ScCu2O4 in I4_1/a, #88, pH: 7 | a Pourbaix diagram (r2SCAN, with tabulated energies of ions and oxides) | driving force to decompose in water at pH 7 and 1.23 V: 0.02 eV per atom | share of its atoms other than O and H that dissolve or leave as gas at pH 7 and 1.23 V: 0.00 % | volume of the solids with oxygen that it turns into at pH 7 and 1.23 V, over its own: 1.0
C6H6AgClO4 in Cmcm, #63 | HSE06 | calculated band gap: 4.30 eV
TaSbO5 in Cc, #9 | r2SCAN | density: 7.71 g/cm³ | energy above competing phases: -17 meV/atom | cohesive energy: 5.76 eV/atom
Ga2Y6CN in P4/mmm, #123 | WC+SOC | calculated band gap: 0.00 eV
Ru4CrV3 in Pmmm, #47 | r2SCAN | states at the Fermi level per eV per atom of its element (V 3d): 1.08 | states at the Fermi level per eV per atom of its element (Cr 3d): 1.20 | states at the Fermi level per eV per atom of its element (Ru 4d): 0.53
InMoZr6 in R-3, #148 | r2SCAN | resistivity times mean free path along worst axis: 21.9 ×10⁻¹⁶ Ω m²
RuTaP in F-43m, #216 | r2SCAN | hole mass (harmonic mean over directions): 0.620 m_e
TiNbAu in P21/m | r2SCAN | plasma frequency: 2.97 eV | rms Fermi velocity: 2.69 ×10⁵ m/s | resistivity times mean free path: 17.4 ×10⁻¹⁶ Ω m² | lowest plasma frequency: 2.27 eV | highest plasma frequency: 3.75 eV | resistivity times mean free path along best axis: 12.7 ×10⁻¹⁶ Ω m²
MoN in P6_3/mmc, #194, [0001] axis strained by +1.5%, remaining dimensions unchanged | r2SCAN | density of states within about 0.2 eV of the Fermi level: 0.357 states/eV per atom | energy relative to the unstrained cell: 5.392 meV/atom | uniaxial stress, positive in tension: 11.33 GPa
AlSc4Mg3 in P4/mmm, #123 | MACE-MPA-0 (machine-learned potential) | volume: 22.2 Å³/atom
Fe4ScB2 in Cmmm, #65 | r2SCAN | states at the Fermi level: 0.50 per eV per atom
Na2RaSn in Pmmn | HSE06 | calculated band gap with spin-orbit coupling: 0.00 eV